First-principles data

| Compound | Symmetry | System | Functional | Result | lab value |
|---|---|---|---|---|---|
| perovskite ScVO3 | - | gap: own, wavelength: 589, thickness: 500 | r2SCAN+U+rVV10 | computed absorption onset relative to the band gap 0.03 eV; computed Kane energy parameter of the lowest vertical band-to-band transition 0.01 eV; RI at 589 nm 2.11; birefringence at 589 nm 0.287 | - |
| trigonal As1 Mg2 Sc1 Se2 | P3m1 | - | an independent-particle absorption spectrum (r2SCAN, shifted to G0W0's gap) | computed absorption onset relative to the band gap 0.93 eV; birefringence at 589 nm 0.270; RI at 589 nm 3.08 | - |
| chalcopyrite ZnGeAs2 | I-42d | gap: own, wavelength: 589, thickness: 500 | r2SCAN | computed absorption onset relative to the band gap 0.12 eV; computed Kane energy parameter of the lowest vertical band-to-band transition 5.24 eV; RI at 589 nm 4.26; birefringence at 589 nm 0.120 | refractive index = 3.5 (experimental value quoted from a compilation) |
| alpha-NaSbS2 | - | gap: HSE06, wavelength: 589, thickness: 500 | an independent-particle absorption spectrum (r2SCAN+rVV10, shifted to HSE06's gap) | computed absorption onset relative to the band gap 0.32 eV; RI at 589 nm 3.24; birefringence at 589 nm 0.494 | - |